Simulation summary

alpha-Zr (space group P63/mmc), at 3 GPa | GGA-PBE (remark: without LO-TO splitting) | highest zone-center phonon frequency 166 cm-1
zinc blende ZnS (space group F4̄3m), under biaxial strain of +1.2% in the (001) plane | GGA-PBEsol (remark: without LO-TO splitting) | highest zone-center phonon frequency 277 cm-1; vs measured: unstrained ZnS (F-43m): highest zone-centre phonon 277.5 cm⁻¹ (16 K, Raman scattering)
rock-salt CaO (space group Fm-3m) | LDA (remark: without LO-TO splitting) | highest zone-center phonon frequency 291 cm-1; vs measured: highest zone-centre phonon 295 cm⁻¹ (infrared dielectric response)
antifluorite dipotassium selenide, pressure: 2 GPa | GGA-PBEsol (remark: without LO-TO splitting) | highest zone-center phonon frequency 148 cm-1
silicon(IV) oxide (SiO₂) (space group C2/c) | GGA-PBEsol (remark: without LO-TO splitting) | highest zone-center phonon frequency 1237 cm-1; vs measured: SiO2 (rutile (stishovite), P42/mnm): highest zone-centre phonon 967 cm⁻¹ (Raman scattering)
InPdTiLi (space group F4̄3m) | r²SCAN (remark: without LO-TO splitting) | highest zone-center phonon frequency 395 cm-1